Simulation summary

BiSnTe2 [Cmcm]
functional: r2SCAN+rVV10
energy above hull (E_hull): 100 meV/atom
cohesive energy: 2.91 eV per atom
electronic DOS g(EF): 0.40 per eV per atom
unrenormalised electronic heat capacity coefficient: 3.76 mJ/(mol K²)
density: 7.60 g cm⁻³
formation energy E_f calculated with spin–orbit coupling (SOC): -0.155 eV per atom

Ti2Ga2Al [P4/m]
functional: r2SCAN meta-GGA
energy above hull (E_hull): 8 meV/atom
cohesive energy: 4.22 eV per atom
electronic DOS g(EF): 0.55 per eV per atom
unrenormalised electronic heat capacity coefficient: 6.50 mJ/(mol K²)
density: 5.60 g cm⁻³

NbCoGe [F-43m]
functional: r2SCAN meta-GGA
constant-volume heat capacity at 50 K: 9.3 J/(mol K)
constant-volume heat capacity at 100 K: 35.4 J/(mol K)
constant-volume heat capacity at 200 K: 60.3 J/(mol K)
constant-volume heat capacity at 298 K: 67.8 J/(mol K)
constant-volume heat capacity at 600 K: 72.9 J/(mol K)
constant-volume heat capacity at 1000 K: 74.1 J/(mol K)

AgAl5Se8 [P-42m]
functional: r2SCAN+rVV10
phonon contribution to the entropy (T = 50 K): 63 J/(mol K)
phonon contribution to the entropy (T = 100 K): 167 J/(mol K)
phonon contribution to the entropy (T = 200 K): 336 J/(mol K)
phonon contribution to the entropy (T = 298 K): 456 J/(mol K)
phonon contribution to the entropy (T = 600 K): 687 J/(mol K)
phonon contribution to the entropy (T = 1000 K): 862 J/(mol K)

Ba(NO3)Cl [Pnma]
functional: r2SCAN meta-GGA
constant-volume heat capacity at 50 K: 40.2 J/(mol K)
constant-volume heat capacity at 100 K: 74.4 J/(mol K)
constant-volume heat capacity at 200 K: 95.4 J/(mol K)
constant-volume heat capacity at 298 K: 107.4 J/(mol K)
constant-volume heat capacity at 600 K: 129.6 J/(mol K)
constant-volume heat capacity at 1000 K: 141.0 J/(mol K)

FeB4 [Pnnm]
functional: PBEsol+DMFT
coefficient of the T-linear term in the electronic heat capacity: 4.960 mJ/(mol K²)
experiment: Sommerfeld coefficient = 10.2 mJ/(mol K²) (from the specific heat)

CoNi2Pd [P4/mmm], +1% biaxial strain in the (001) plane
functional: PBEsol+DMFT
coefficient of the T-linear term in the electronic heat capacity: 104.88 mJ/(mol K²)

La3HfSe6 [Pnnm]
functional: r2SCAN+rVV10
energy above hull (E_hull): 0.0 meV/atom
cohesive energy: 5.71 eV per atom
electronic DOS g(EF): 0.22 per eV per atom
unrenormalised electronic heat capacity coefficient: 5.3 mJ/(mol K²)
density: 6.79 g cm⁻³
formation energy E_f calculated with spin–orbit coupling (SOC): -2.146 eV per atom

C11b Cr2Al [I4/mmm], at 6 GPa
functional: PBEsol+DMFT
coefficient of the T-linear term in the electronic heat capacity: 9.525 mJ/(mol K²)

YNi5Ga7 [Imm2]
functional: r2SCAN+DMFT at 600 K with a fixed double counting
magnetic-ion PDOS normalized to the total DOS at the poorer DMFT gap edge (0 when the gap is absent or determined by a wide band): 0.00 %
electronic heat capacity coefficient by DMFT: 15.3 mJ/(mol K²)

V5Rh6Ge [Immm]
functional: r2SCAN meta-GGA
energy above hull (E_hull): 0.0 meV/atom
cohesive energy: 5.48 eV per atom
electronic DOS g(EF): 0.34 per eV per atom
unrenormalised electronic heat capacity coefficient: 9.6 mJ/(mol K²)
density: 9.61 g cm⁻³

NiTa8Se8 [Pnma]
functional: r2SCAN meta-GGA
energy above hull (E_hull): 0.0 meV/atom
cohesive energy: 5.96 eV per atom
electronic DOS g(EF): 0.47 per eV per atom
unrenormalised electronic heat capacity coefficient: 18.7 mJ/(mol K²)
density: 10.6 g cm⁻³
formation energy E_f calculated with spin–orbit coupling (SOC): -0.750 eV per atom

Pd2Ni3GeSi3(010) slab [Amm2], 16.1 Å film
functional: PBEsol+DMFT
coefficient of the T-linear term in the electronic heat capacity: 10.314 mJ/(mol K²)

La2SbTe [R-3m]
functional: r2SCAN+rVV10
energy above hull (E_hull): 0.0 meV/atom
cohesive energy: 5.16 eV per atom
electronic DOS g(EF): 0.45 per eV per atom
unrenormalised electronic heat capacity coefficient: 4.20 mJ/(mol K²)
density: 6.38 g cm⁻³
formation energy E_f calculated with spin–orbit coupling (SOC): -1.724 eV per atom

Zr5Ru4Ir [P4/mmm]
functional: r2SCAN meta-GGA
energy above hull (E_hull): 22 meV/atom
cohesive energy: 6.82 eV per atom
electronic DOS g(EF): 0.34 per eV per atom
unrenormalised electronic heat capacity coefficient: 8.0 mJ/(mol K²)
density: 10.04 g cm⁻³
formation energy E_f calculated with spin–orbit coupling (SOC): -0.747 eV per atom

ThRuSi3 [I4mm]
functional: r2SCAN meta-GGA
energy above hull (E_hull): 0.0 meV/atom
cohesive energy: 6.00 eV per atom
electronic DOS g(EF): 0.32 per eV per atom
unrenormalised electronic heat capacity coefficient: 3.80 mJ/(mol K²)
density: 7.83 g cm⁻³
formation energy E_f calculated with spin–orbit coupling (SOC): -0.749 eV per atom

Rb2PtAs [Cmcm]
functional: r2SCAN+rVV10
energy above hull (E_hull): 0.0 meV/atom
cohesive energy: 3.22 eV per atom
electronic DOS g(EF): 0.27 per eV per atom
unrenormalised electronic heat capacity coefficient: 2.52 mJ/(mol K²)
density: 6.25 g cm⁻³
formation energy E_f calculated with spin–orbit coupling (SOC): -0.494 eV per atom

LaAsSe [P21/m]
functional: r2SCAN+rVV10
energy above hull (E_hull): 13 meV/atom
cohesive energy: 5.13 eV per atom
electronic DOS g(EF): 0.013 per eV per atom
unrenormalised electronic heat capacity coefficient: 0.09 mJ/(mol K²)
density: 6.36 g cm⁻³

LaNi [Cmcm]
functional: r2SCAN meta-GGA
constant-volume heat capacity at 50 K: 29.8 J/(mol K)
constant-volume heat capacity at 100 K: 43.2 J/(mol K)
constant-volume heat capacity at 200 K: 48.0 J/(mol K)
constant-volume heat capacity at 298 K: 49.0 J/(mol K)
constant-volume heat capacity at 600 K: 49.6 J/(mol K)
constant-volume heat capacity at 1000 K: 49.8 J/(mol K)

AuSiF6 [P-1]
functional: r2SCAN+rVV10
constant-volume heat capacity at 50 K: 34.4 J/(mol K)
constant-volume heat capacity at 100 K: 69.6 J/(mol K)
constant-volume heat capacity at 200 K: 122.4 J/(mol K)
constant-volume heat capacity at 298 K: 152.0 J/(mol K)
constant-volume heat capacity at 600 K: 184.8 J/(mol K)
constant-volume heat capacity at 1000 K: 193.6 J/(mol K)

Hf10CuGa2Sb5 [Cm], element: Sb
functional: r2SCAN+rVV10, harmonic, at constant volume
r2SCAN harmonic phonon heat capacity at 298 K: 432 J/(mol K)

MnNi4Cu [P21/m]
functional: r2SCAN meta-GGA
energy above hull (E_hull): 63 meV/atom
cohesive energy: 4.36 eV per atom
electronic DOS g(EF): 0.70 per eV per atom
unrenormalised electronic heat capacity coefficient: 9.84 mJ/(mol K²)
density: 8.78 g cm⁻³

AmOBr [P4/nmm]
functional: r2SCAN+rVV10
phonon contribution to the entropy (T = 50 K): 15.3 J/(mol K)
phonon contribution to the entropy (T = 100 K): 40.5 J/(mol K)
phonon contribution to the entropy (T = 200 K): 78.0 J/(mol K)
phonon contribution to the entropy (T = 298 K): 104.1 J/(mol K)
phonon contribution to the entropy (T = 600 K): 153.6 J/(mol K)
phonon contribution to the entropy (T = 1000 K): 191.4 J/(mol K)

Ti3In [Pm-3n]
functional: PBEsol+DMFT
coefficient of the T-linear term in the electronic heat capacity: 15.680 mJ/(mol K²)